Simulation summary

## rocksalt CaTe (space group #225)
HSEsol results
computed band gap Eg: 2.17 eV
expt.: optical gap = 4.1 eV

## cubic intermetallic ScZr7Co16In8 (space group #225)
r2SCAN meta-GGA results
maximum local magnetic moment: 1.45 μ_B
magnetisation μ0M: 0.00 T
absolute DOS spin polarization at EF: 0.0 %
ferromagnetic stabilization energy relative to the lowest competing magnetic order: -131 meV per magnetic atom

## cubic intermetallic NaPd (space group #227)
DFT-LDA results
cell volume per atom: 16.6 Å³ per atom

## Ca3Ni2Ge7 (space group Cmmm)
r2SCAN meta-GGA results
ρ_calc: 5.48 g/cc
energy relative to competing phases: 71 meV/atom
energy of cohesion: 4.01 eV per atom
electronic DOS g(EF): 0.45 per eV per atom

## monoclinic cesium radium tin telluride Cs2Ra2SnTe (space group #11)
HSE06 hybrid DFT results
computed band gap Eg: 0.44 eV

## rhombohedral cesium potassium bismuth chloride Cs2KBiCl6 (space group #148)
r2SCAN+rVV10 results
ρ_calc: 3.49 g/cc
energy relative to competing phases: 11 meV/atom
energy of cohesion: 3.24 eV per atom

## 2H-Si, -0.5% strain applied along the [1-100] axis
SCC-DFTB (tight binding) results
cell volume per atom: 20.3 Å³ per atom
expt.: unstrained Si (Fd-3m): volume = 20.02 Å³/atom (298 K, diffraction)

## tetragonal sodium copper iron sulfide NaCuFe2S4 (space group #121)
r2SCAN meta-GGA results
ρ_calc: 3.38 g/cc
energy relative to competing phases: 52 meV/atom
energy of cohesion: 3.94 eV per atom

## CoFeCl6 (space group Fdd2)
r2SCAN+U+rVV10 results
ρ_calc: 2.99 g/cc

## monoclinic lithium magnesium sulfide Li2MgS2 (space group #8)
r2SCAN meta-GGA results
magnetic moment: 0.00 μ_B/atom

## cubic magnesium oxide MgO (space group #225), [001]–[110] shear strain: +3%
PBE+D4 results
computed lowest direct bandgap: 4.556 eV
expt.: unstrained MgO (Fm-3m): band gap = 7.7 eV (direct, optical)

## monoclinic tin platinum selenide SnPtSe4 (space group #12), 2D form, 2 layers thick
PBE+rVV10L results
remark: doubtful: it includes the strain energy of another functional's geometry
cleavage energy Ecl: 0.23 J m⁻²

## tetragonal silver magnesium aluminum fluoride AgMgAlF6 (space group #131)
r2SCAN meta-GGA results
magnetic moment: 0.00 μ_B/atom

## hexagonal intermetallic Sc2Al (space group #194)
DFT (PBEsol) results
softest optical mode frequency at q = 0 (negative if unstable): 91.04 cm⁻¹

## tetragonal yttrium gallium silicide YGaSi (space group #119)
r2SCAN meta-GGA results
cell volume per atom: 19.7 Å³ per atom

## tetragonal intermetallic Zr3Pb (space group #139)
r2SCAN meta-GGA results
cell volume per atom: 23.1 Å³ per atom